* CoPd2Te6 in P-31m: r2SCAN+rVV10 average Bader volume of Co 12.1 Å3, average Bader volume of Pd 18.4 Å3, average Bader volume of Te 27.6 Å3
* Ag2CdGeTe3Se in Cm: r2SCAN+rVV10 shifted to the HSE06 gap RI at 589 nm (12° from the c axis) 2.85, refractive index n along [010] at λ = 589 nm 2.88, refractive index at 589 nm in a direction 47° from the a axis 3.11
* Fe0.5Co0.36B0.14 metallic glass: DFT-r2SCAN (remark: a learned potential made the glass) density (d) 7.869 g cm⁻³, ⟨CN⟩ 12.455, average bond length 2.488 Å, E_form 0.035 eV per atom
* BaYAgS3 in Cmcm: DFT-r2SCAN highest infrared-active longitudinal optical mode frequency 295 cm^-1
* Zr6Ti2Re in C2/m, (201) surface plane: DFT-r2SCAN surface energy per unit area 1.8 J/m^2
* Cs4Tl2PbHg8CdS16 in F222: DFT-r2SCAN modulus of rigidity 9 GPa, Young's modulus 22 GPa
* InAl2Cl8 in C2/m: DFT-HSE06 theoretical minimum direct energy gap 1.21 eV
* Na3Rh3TiS8 in R-3m: DFT-r2SCAN hull distance 35 meV atom⁻¹, cohesive energy E_c 4.22 eV per atom, theoretical density 4.01 g cm⁻³
* FrCuZrS3 in Cmcm: DFT-HSE06 theoretical VBM–CBM gap 1.5 eV
* YAuTe2 in Cc: r2SCAN+rVV10 n(Y 4d) per atom summed over filled states 1.9, n(Au 5d) per atom summed over filled states 9.7, VBM-referenced center of mass of the occupied Au 5d partial DOS -4.31 eV, n(Te 5s) per atom summed over filled states 1.8, VBM-referenced center of mass of the occupied Te 5s partial DOS -11.35 eV, n(Te 5p) per atom summed over filled states 4.6
* Cd3ZnTe4 in C2/m: DFT-PBEsol DOS near E_F (about ±0.2 eV) 0.489 states/eV per atom
* CsMnThS3 in Cmcm: r2SCAN+rVV10 spontaneous magnetization 0.28 T, Fermi-level spin polarization -100 %
* CuC6O6S2F4·6H2O in P-1: r2SCAN+rVV10 average volume per atom 10 Å^3/atom; vs observed: volume = 10.48 Å³/atom (153 K, diffraction)
* InSbS4 in Imma, (010) surface plane, terminated by half a layer of SbS2, with S beneath, from the bulk band edges: DFT-r2SCAN surface ionisation energy 6.6 eV
* Ba2GeSe2S2 in P21/m, calculated at 300 K: r2SCAN+rVV10 intragrain lattice thermal conductivity along a for a grain size of 100 nm 0.84 W/m·K, κ_L along b in a single 100 nm grain 1.1 W/m·K, c-axis lattice thermal conductivity of a single 100 nm grain 1.0 W/m·K
* Zr4InGa in C2/m: DFT-PBEsol lowest zone-center optical phonon frequency (negative if imaginary) 69.15 cm^-1
* KPdHfF7 in Pnna: DFT-r2SCAN hole effective mass along the c axis 8.1 mₑ, hole effective mass along a 13 mₑ
* MgSnN2 in I-42d, free holes: HSE06 + spin-orbit coupling maximum power factor divided by relaxation time at 300 K 26 ×10¹⁰ W/(m K² s), maximum power factor divided by relaxation time at 600 K 64 ×10¹⁰ W/(m K² s), maximum power factor divided by relaxation time at 900 K 93 ×10¹⁰ W/(m K² s)
* In2SbP in P-4m2: DFT-r2SCAN average volume per atom 30 Å^3/atom
* Ti2O(PO4)2 in C2/m, at 300 K: DFT-r2SCAN median MFP of heat-carrying phonons 18 nm, median speed of heat-carrying phonons 3.7 km/s, median phonon scattering time for heat-carrying modes 4.8 ps
* PbZr(PO4)2 in C2/m: DFT-r2SCAN average electron effective mass 2.40 mₑ
* C11H10O2 in P-1: DFT-r2SCAN r2SCAN E_g w/o SOC 2.83 eV
* KNaNdTaO5 in P4/nmm: DFT-r2SCAN strongest infrared line wavenumber 342 cm^-1, absolute infrared intensity of the most intense band 2073 km/mol, summed IR intensity ΣI_IR 5431 km/mol, highest infrared-active longitudinal optical mode frequency 850 cm^-1
* USbSe4 in C2/m: r2SCAN+rVV10 formation energy from the elements -0.8 eV per atom
* Cu2ZnSnSe3S in P1, self-trapped electron polaron: DFT-r2SCAN (remark: no self-trapped carrier was found) self-trapping energy 0.00 eV
* F-43m GaSb(111)A on P63/mmc MoSe2(0001): r2SCAN+rVV10 with HSE06 band edges VBO (GaSb relative to MoSe2) 1.14 eV, CBO (GaSb relative to MoSe2) 0.355 eV
* In4Sn5Bi in P4/mmm: DFT-r2SCAN volume-normalized absorption cross section of a small nanosphere in water (400–700 nm) 5.0 μm²/μm³, volume-normalized absorption cross section of a small nanosphere in water (700–1350 nm) 1.2 μm²/μm³
* chalcopyrite MgSnAs2, Fe_Sn center, growth conditions giving the lowest defect formation energy: r2SCAN+rVV10 with HSE06 band edges midgap formation energy 1.57 eV
* Na3NbS4 in Fdd2: DFT-r2SCAN hull distance 0.0 meV atom⁻¹, cohesive energy E_c 4.01 eV per atom, theoretical density 2.52 g cm⁻³
* CaMg14VO16 in Pmmm: r2SCAN+U splitting between the top valence band and the next same-spin band 0.00 eV
* Ca2Ru2O7 in Ima2, (101) surface plane, terminated by half a layer of O, with O and 2 O beneath, from the bulk band edges: DFT-HSE06 surface ionisation energy 6.2 eV
* Rb2SiOSe2 in C2/m: r2SCAN+rVV10 (remark: elastically unstable) elastic stiffness constant C44 -5.7 GPa, elastic stiffness constant C55 13.8 GPa, elastic stiffness constant C66 -1.6 GPa, elastic stiffness constant C15 0.7 GPa, elastic stiffness constant C25 -1.3 GPa, elastic stiffness constant C35 -5.8 GPa